DFT results

r²SCAN run on TmHf₄Ni₅ [Amm2] finished: volume = 16 Å³/atom
PET-OMat-S (machine-learned potential) run on LiScS₂ [R3̄m] finished: volume = 18 Å³/atom
PW91 run on cubic GaSb, +1% uniaxial strain along [001] finished: volume = 30 Å³/atom
r²SCAN run on LiSc₂In [Fm3̄m] finished: volume = 22 Å³/atom
r²SCAN run on Pt₂InSn₂ [P3̄m1] finished: volume = 22 Å³/atom
PBEsol run on TiS₂ [Pbcn] finished: volume = 18 Å³/atom; vs measured: TiS2 (C2/m): volume 39.12 Å³/atom (diffraction)
PBEsol run on Ti₂CuAl [P4/mmm] finished: volume = 15 Å³/atom
r2SCAN+rVV10 run on GeBrCl₄ [P3̄] finished: volume = 36 Å³/atom
PET-OMAD-S (machine-learned potential) run on sulvanite Cu₃NbSe₄ [P4̄3m] finished: volume = 22 Å³/atom
r2SCAN+rVV10 run on LaAuSn [F-43m] finished: volume = 28 Å³/atom
r2SCAN+rVV10 run on CsAg₂I₃ [Cmcm] finished: volume = 39 Å³/atom; vs measured: CsAg2I3 (Pnma): volume 39.52 Å³/atom (diffraction)
PBE run on SrPtSn₃ [I4mm] finished: volume = 27 Å³/atom
r2SCAN+rVV10 run on Rb₂Pb₂O₃ [P4₂/nnm] finished: volume = 24 Å³/atom
SevenNet-l3i5 (machine-learned potential) run on ordered Co₂Si₀.₅Ge₀.₅ [P2₁/m] finished: volume = 11 Å³/atom
PBEsol run on SiO2 [Ima2], +1.5% biaxial strain in the (100) plane finished: volume = 18 Å³/atom; vs measured: unstrained SiO2 (P3121): volume 12.62 Å³/atom (diffraction)
PBEsol run on HfScN₂ [P4/nmm], 2 + 2 superlattice finished: volume = 11 Å³/atom